Within r²SCAN+rVV10, Hg2H2F7 (space group P-1) is found to have an energy above hull of 33 meV/atom, a cohesive energy of 2.63 eV/atom, a states at Fermi level of 0.09 per eV per atom, an unenhanced Sommerfeld coefficient of 2.4 mJ/(mol K²), a density of 7.03 g/cm³ and a formation energy with spin-orbit coupling of -1.508 eV/atom.
monoclinic Mg5Al7O16 (space group P2/m) was studied in DFT (r2SCAN), where its isochoric heat capacity (50 K) equals 17 J/(mol K), its isochoric heat capacity (100 K) equals 104 J/(mol K), its isochoric heat capacity (200 K) equals 336 J/(mol K), its isochoric heat capacity (298 K) equals 479 J/(mol K), its isochoric heat capacity (600 K) equals 630 J/(mol K) and its isochoric heat capacity (1000 K) equals 672 J/(mol K).
The (100) surface plane of orthorhombic lanthanum titanium trioxide (LaTiO3) (space group Pnma) (8.4 Å film) was studied in PBEsol+DMFT, where its electronic heat capacity coefficient γ equals 12.655 mJ/(mol K²).
A15 V3Pt (-3% uniaxial strain along [111]) was studied in PBEsol+DMFT, where its electronic heat capacity coefficient γ equals 19.560 mJ/(mol K²).
Experiment gives CeRh2As2 (P4/nmm) a Sommerfeld coefficient of 1000 mJ/(mol K²) (roughly, in a high magnetic field that suppresses superconductivity, in the limit of 0 K, from the heat capacity, on a single crystal). tetragonal CeRh2As2 (space group P4/nmm) was studied in DFT (r2SCAN), where its energy above hull equals 0.0 meV/atom, its cohesive energy equals 5.15 eV/atom, its states at Fermi level equals 0.61 per eV per atom, its unenhanced Sommerfeld coefficient equals 7.15 mJ/(mol K²) and its density equals 9.02 g/cm³.
Within r²SCAN, harmonic, delafossite copper scandium oxide (CuScO2) (space group R-3m) is found to have a ratio of the lowest phonon gap's upper edge to its lower (1 if there is no gap) by r2SCAN of 1.09, a zero-point energy by r2SCAN of 62.3 meV per atom and a vibrational entropy at 298 K by r2SCAN of 86.8 J/(mol K).
ZrIr2Pd (space group P4/mmm) was studied in DFT (r2SCAN), where its energy above hull equals 88 meV/atom, its cohesive energy equals 6.74 eV/atom, its states at Fermi level equals 0.61 per eV per atom, its unenhanced Sommerfeld coefficient equals 5.72 mJ/(mol K²), its density equals 15.49 g/cm³ and its formation energy with spin-orbit coupling equals -0.724 eV/atom.
orthorhombic ZrPd3Si3 (space group Cmcm) was studied in DFT (r2SCAN), where its energy above hull equals 6 meV/atom, its cohesive energy equals 5.30 eV/atom, its states at Fermi level equals 0.26 per eV per atom, its unenhanced Sommerfeld coefficient equals 4.20 mJ/(mol K²) and its density equals 7.79 g/cm³.
Within DFT (r2SCAN), orthorhombic LaAuIn4 (space group Cmcm) is found to have an energy above hull of 18 meV/atom, a cohesive energy of 3.34 eV/atom, a states at Fermi level of 0.38 per eV per atom, an unenhanced Sommerfeld coefficient of 5.34 mJ/(mol K²), a density of 8.77 g/cm³ and a formation energy with spin-orbit coupling of -0.530 eV/atom.
SrRh2 (space group Fd-3m) was studied in DFT (r2SCAN), where its vibrational entropy (50 K) equals 14.7 J/(mol K), its vibrational entropy (100 K) equals 46.2 J/(mol K), its vibrational entropy (200 K) equals 91.2 J/(mol K), its vibrational entropy (298 K) equals 119.7 J/(mol K), its vibrational entropy (600 K) equals 171.3 J/(mol K) and its vibrational entropy (1000 K) equals 209.4 J/(mol K).
Within DFT (r2SCAN), orthorhombic CaBiGaB2O7 (space group Cmm2) is found to have a vibrational entropy (50 K) of 14 J/(mol K), a vibrational entropy (100 K) of 50 J/(mol K), a vibrational entropy (200 K) of 128 J/(mol K), a vibrational entropy (298 K) of 198 J/(mol K), a vibrational entropy (600 K) of 361 J/(mol K) and a vibrational entropy (1000 K) of 502 J/(mol K).
Within DFT (r2SCAN), hexagonal InTaSe2 (space group P-6m2) is found to have an energy above hull of 0.0 meV/atom, a cohesive energy of 4.60 eV/atom, a states at Fermi level of 0.39 per eV per atom, an unenhanced Sommerfeld coefficient of 3.64 mJ/(mol K²), a density of 7.89 g/cm³ and a formation energy with spin-orbit coupling of -0.742 eV/atom.
Fe6Ga2B (space group P-62m) was studied in DFT (r2SCAN), where its energy above hull equals 21 meV/atom, its cohesive energy equals 4.57 eV/atom, its states at Fermi level equals 0.64 per eV per atom, its unenhanced Sommerfeld coefficient equals 13.50 mJ/(mol K²) and its density equals 7.73 g/cm³.
WVS2Se2 (space group P-6m2) was studied in PBEsol+DMFT, where its electronic heat capacity coefficient γ equals 13.998 mJ/(mol K²).
tetragonal HfPt4Cu3 (space group I4/mmm) was studied in DFT (r2SCAN), where its energy above hull equals 69 meV/atom, its cohesive energy equals 5.68 eV/atom, its states at Fermi level equals 0.40 per eV per atom, its unenhanced Sommerfeld coefficient equals 7.44 mJ/(mol K²), its density equals 16.5 g/cm³ and its formation energy with spin-orbit coupling equals -0.566 eV/atom.
Within PBEsol+DMFT, tetragonal Pd9Ni2Au (space group P4/mmm) (at 6 GPa) is found to have an electronic heat capacity coefficient γ of 50.03 mJ/(mol K²).
tetragonal Y2TiIr3Si4 (space group P-4m2) was studied in DFT (r2SCAN), where its energy above hull equals 69 meV/atom, its cohesive energy equals 6.32 eV/atom, its states at Fermi level equals 0.64 per eV per atom, its unenhanced Sommerfeld coefficient equals 15.0 mJ/(mol K²), its density equals 8.90 g/cm³ and its formation energy with spin-orbit coupling equals -1.023 eV/atom.
Within DFT (r2SCAN), rhombohedral Y3PdZn8 (space group R3m) is found to have an energy above hull of 79 meV/atom, a cohesive energy of 2.76 eV/atom, a states at Fermi level of 0.43 per eV per atom, an unenhanced Sommerfeld coefficient of 12.1 mJ/(mol K²) and a density of 7.05 g/cm³.
Within DFT (r2SCAN), Pt7InSb2 (space group I4/mmm) is found to have an energy above hull of 13 meV/atom, a cohesive energy of 5.10 eV/atom, a states at Fermi level of 0.29 per eV per atom, an unenhanced Sommerfeld coefficient of 6.7 mJ/(mol K²), a density of 15.85 g/cm³ and a formation energy with spin-orbit coupling of -0.330 eV/atom.
Ba6Sc2W3O18 (space group R-3m) was studied in DFT (r2SCAN), where its vibrational entropy (50 K) equals 58 J/(mol K), its vibrational entropy (100 K) equals 197 J/(mol K), its vibrational entropy (200 K) equals 464 J/(mol K), its vibrational entropy (298 K) equals 679 J/(mol K), its vibrational entropy (600 K) equals 1122 J/(mol K) and its vibrational entropy (1000 K) equals 1479 J/(mol K).
Within PET-MAD, by thermodynamic integration, hexagonal W2Re10C7 (space group P63/mmc) is found to have a melting point by a universal potential of 2557 K, a heat of fusion by a universal potential of 1239 kJ/mol and a change of volume on melting by a universal potential of 10.3 %.
RuAl4 (space group P-6m2) was studied in PBEsol+DMFT, where its electronic heat capacity coefficient γ equals 5.625 mJ/(mol K²).
Fe3Sn with Pb substituted for 1 of the 6 Sn atoms was studied in DFT (r2SCAN), where its volume change on forming from the elements equals -9.68 %, its heat of formation equals 0.0749 eV/atom and its energy above competing phases equals 0.0749 eV/atom.
Within PBEsol+DMFT, orthorhombic W2MoCo3 (space group Pmm2) (at 3 GPa) is found to have an electronic heat capacity coefficient γ of 20.028 mJ/(mol K²).